First-principles data

Crystal & Symmetry & Case & experimental value & Functional & Mean atomic volume [Å³/atom] \\
\hline
AlMoW2 & Ama2 & - & - & r2SCAN & 15.3 \\
B4V & Immm & - & - & r2SCAN & 7.8 \\
HgBrF5 & C2/c & - & - & r²SCAN+rVV10 & 13.7 \\
rock-salt SrTe & Fm-3m & - & - & PBE+D3 & 36.2 \\
Pd9AgBi2 & P4/mmm & at 8 GPa & - & PBEsol & 15.5 \\
BaFeIrP2 & I-4m2 & - & - & r2SCAN & 19.6 \\
fluorite-type O2Pb & - & - & O2Pb (P42/mnm): volume 13.88 Å³/atom (diffraction) & PET-OMAD-S (machine-learned potential) & 12.7 \\
Ag2ZnSiO4 & Pc & - & volume 12.98 Å³/atom (diffraction) & PBEsol & 12.8 \\
CuGaMg2Se4 & Ama2 & - & - & HSE06 & 24.3 \\
CrRh & Pmma & - & - & OFR2 & 12.4 \\
AgRbS & P-6m2 & - & - & r2SCAN & 27.1 \\
Ga2O9V4 & C2/c & - & - & r²SCAN+U & 10.0 \\
Al4Co5Pb & P4/mmm & - & - & HSE06 & 12.2 \\
AlMg8 & I4/mmm & - & - & mBEEF & 21.6 \\
Ag3NO3Se & R3c & +1.5% uniaxial strain along [1-100] & - & PET-MAD-S 1.6 (machine-learned potential) & 14.9 \\
orthorhombic GaLaO3 & - & - & volume 11.74 Å³/atom (diffraction) & HSE06 & 11.8 \\
L12 CrPd3 & Pm-3m & ε_[001] = -0.5%, uniaxial & - & PET-OMat-S (machine-learned potential) & 14.8 \\
ordered Mg0.5Cd0.5O & Pmmn & - & - & PBEsol & 11.3 \\
AgS2Sc & C2 & - & - & PET-OMAD-S (machine-learned potential) & 18.9 \\
BaPb2Sb2 & R-3m & - & - & r²SCAN+rVV10 & 36.3 \\
CoO7Ta2 & P-1 & - & - & r²SCAN+U+rVV10 & 11.0 \\
As3Cd2PSn2 & C2 & - & - & HSEsol & 26.8 \\
CaGe4Ni2Y & Amm2 & - & - & r2SCAN & 17.9 \\
AlTa8 & I4/mmm & (001) plane strained biaxially by -1% & - & PBEsol & 17.4 \\
Fe2PtPdNi4 & Pmm2 & - & - & PBEsol & 11.9 \\
AsLa6P3Se2 & C2 & - & - & r2SCAN & 28.4 \\
CsScTe2 & R-3m & - & - & HSE06 & 36.0 \\
Cl8CsSn2Y & P-1 & - & - & r²SCAN+rVV10 & 31.0 \\
6H-ZnS & P63mc & +2% biaxial strain in the (10-10) plane & unstrained ZnS (16-layer polytype, P63mc): volume 19.78 Å³/atom (diffraction) & r2SCAN & 20.0 \\
Al3Cu & Pm-3n & - & - & rVV10 & 15.4 \\
O9P3Y & P21/m & - & volume 14.33 Å³/atom (diffraction) & r2SCAN & 14.4 \\
Pb4Zr3TiO12 & Cm & - & - & r2SCAN & 14.2 \\